First-principles data

Experimentally, VS (Pnma) has a = 5.854, b = 3.31, c = 5.825 Å (diffraction, on the paper's own axes). Experimentally, VS (phase not stated) has a density of 4.89 g/cm³. Calculations on MnP-type VS with DFT-r2SCAN yield a unit cell dimension a of 5.848 Å, a b-axis length of 3.215 Å, a lattice constant c of 5.759 Å, a theoretical density of 5.092 g/cm^3, an average nearest-neighbour interatomic distance of 2.323 Å and a minimum distance from V to any other atom of 2.323 Å.

Calculations on intermetallic BaZnIn3 (space group I4mm, tetragonal) with DFT-r2SCAN yield a unit cell dimension a of 4.796 Å and a lattice constant c of 11.94 Å.